SrRhSi (No. 129) (spin-unpolarized) was studied in r2SCAN meta-GGA, where its mass density equals 4.89 g/cm³, its energy of cohesion equals 4.81 eV per atom and its electronic DOS g(E$_{F}$) equals 0.43 per eV per atom.

zinc-blende InP (F-43m) (+2% biaxial strain in the (110) plane, other dimensions held) was studied in PBE0@PBE, where its computed E$_{g}$^dir equals 1.634 eV. When unstrained InP (sphalerite, F-43m) is measured, the band gap is 1.35 eV (at Γ).

ordered Zr$_{0.5}$Ti$_{0.5}$Se$_{2}$ (No. 10) was studied in r2SCAN meta-GGA, where its mean Se 3d5/2 core-level shift due to screening equals 0.15 eV.

Within r2SCAN meta-GGA, PtSn$_{4}$ (No. 68) is found to have a ΔE$_{f}$ of -0.22 eV per atom.

Within rev-vdW-DF2, CaMg$_{2}$Sb$_{2}$ (No. 164) is found to have an electron effective mass m* of 0.27 mₑ.

Within r²SCAN+rVV10, In$_{2}$Te (No. 164) is found to have a computed band gap E$_{g}$ of 0.00 eV.

KCoCl$_{4}$ (No. 15) was studied in r²SCAN+rVV10, where its net magnetization equals 0.00 μ_B/atom.

lambda-tantalum(V) oxide was studied in r2SCAN meta-GGA, where its computed band gap E$_{g}$ equals 2.69 eV. Experiment gives Ta2O5 (Amm2) a band gap of 4.0 eV (powder, diffuse reflectance).

A two-dimensional structure of GaTe (gallium(II) telluride) (biaxially strained in plane by +3%) was studied in DFT-LDA, where its lowest optical phonon frequency at Γ (imaginary shown as negative) equals 42.04 cm^-1.

Within HSE06+D3, GaAlSnSb$_{2}$ (No. 62) is found to have a net magnetization of 0.00 μ_B/atom.

CrB-type calcium monosilicide (at 4 GPa) was studied in DFT (PBEsol), where its room-temperature resistivity equals 29.0 μΩ-cm. Measurements on CaSi (Cmcm) at ambient pressure find a resistivity of 282 μΩ cm (polycrystal, 273 K).

monoclinic gadolinium(III) oxide (No. 12) was studied in r2SCAN meta-GGA (remark: the magnetic order is undecided), where its net magnetization equals 0.00 μ_B/atom.

Li$_{2}$ZrN$_{2}$ (lithium zirconium nitride) (No. 164) (-1.6% biaxial strain parallel to (0001)) was studied in DFT (PBEsol), where its electron effective mass m* equals 0.63 mₑ.

Within PBEsol, a surface layer doped with phosphorus (5×10¹⁹ cm⁻³, initially 20 nm deep) in silicon with 1×10¹⁷ cm⁻³ background indium after 0.0065 s of diffusion at 1200 °C is found to have an advance of the dopant front during drive-in of 2.91 nm, a sheet resistance (R$_{sh}$) of 872 Ω/sq, a junction steepness of 0.629 nm/decade and an electrically active surface concentration of 5.00 10¹⁹ cm⁻³.

Within DFT (PBE), a neutral Mn vacancy in Li2CdMn3O8 (R-3m) (28-atom cell) is found to have a computed energy gap between occupied and unoccupied states of 0.000 eV.

Within WC, Al$_{2}$BSb$_{3}$ (No. 156) is found to have an average DOS within approximately ±0.2 eV of the Fermi level of 0.041 states/eV per atom.

ordered Cd$_{0.5}$Zn$_{0.5}$S (No. 115) (+2.4% biaxial strain parallel to (001)) was studied in PET-OMAD-S+D3(BJ) (machine-learned potential), where its volume equals 21.5 Å³/atom.

PtRu$_{3}$ (No. 187) was studied in DFT-LDA, where its average DOS within approximately ±0.2 eV of the Fermi level equals 0.806 states/eV per atom and its average Fermi velocity equals 5.121 10⁵ m/s.

Ba$_{2}$CdS$_{3}$ (No. 36) was studied in r²SCAN+rVV10, where its mass density equals 4.75 g/cm³ and its energy of cohesion equals 4.37 eV per atom.

Within r2SCAN meta-GGA, TaOsGe (No. 216) is found to have a shear modulus μ of 47 GPa and a Young's modulus E of 132 GPa.

RbLuSe$_{2}$ (No. 166) was studied in r²SCAN+rVV10, where its largest Brillouin scattering figure of merit n⁷p²/ρv equals 271.8 10⁻⁹ m² s/kg, its pressure derivative of the average refractive index (dn/dP) equals 14.38 10⁻³ per GPa, its maximum stress-optic constant C equals 9.7 per TPa and its max. AOFM for longitudinal acoustic waves equals 9.71 10⁻¹⁵ s³/kg.

PtCdSi (No. 62) was studied in r²SCAN, from the optical spectrum, where its free-carrier plasma frequency ω$_{p}$ equals 6.30 eV.

Cu$_{2}$MnS$_{2}$ (No. 164) was studied in r²SCAN+rVV10, where its ΔE$_{f}$ equals -0.52 eV per atom.

Within PBEsol+DMFT at 600 K with a fixed double counting, Sr3MnN3 (P63/m) (double counting: fixed, kelvin: 600) is found to have a relative DMFT spectral weight of the magnetic ions at the poorer gap edge (taken as 0 for no gap or a gap set by a wide band) of 0.0 %.

Within r²SCAN+U+rVV10, NaTiCl3 (Pnma) is found to have a mass density of 2.70 g/cm³ and an E$_{hull}$ (compound itself excluded from the hull) of 22 meV/atom.

RbZnSb (No. 194) was studied in r²SCAN+rVV10 with independent particles and HSE06's gap, where absorption reaches 1 per μm, where its photon energy at α = 1 × 10⁴ cm⁻¹ equals 1.29 eV.

CaPaP$_{2}$ (No. 141) was studied in r2SCAN meta-GGA, where its largest atomic magnetic moment equals 0.37 Bohr magnetons, its net magnetization equals 0.00 T, its abs(P(E$_{F}$)) equals 0.0 % and its ferromagnetic stabilization energy relative to the lowest competing magnetic order equals -6.1 meV per magnetic atom.

Within r²SCAN+D4, PtCOCl$_{2}$ (No. 2) is found to have a ΔE$_{f}$ of -0.71 eV per atom.

Within r²SCAN+rVV10, LiC$_{2}$H (No. 11) is found to have a mass density of 1.06 g/cm³, an E$_{hull}$ (compound itself excluded from the hull) of 512 meV/atom and an energy of cohesion of 4.57 eV per atom.

Within r²SCAN+U, TiF4 (I4/mmm) is found to have a volume of 12.2 Å³/atom.

NbO(PO$_{4}$) (niobyl phosphate) (No. 135) was studied in r2SCAN meta-GGA, where its ε$_{∞}$ equals 3.10, its wavenumber of the lowest optical phonon at the Γ point equals -14 cm^-1 and its highest zone-centre vibrational frequency including the LO shift equals 1230 cm^-1.

AlBN2 (P-4m2) (+1% biaxial strain in the (110) plane) was studied in DFT (PBEsol), where its incompressibility equals 256 GPa.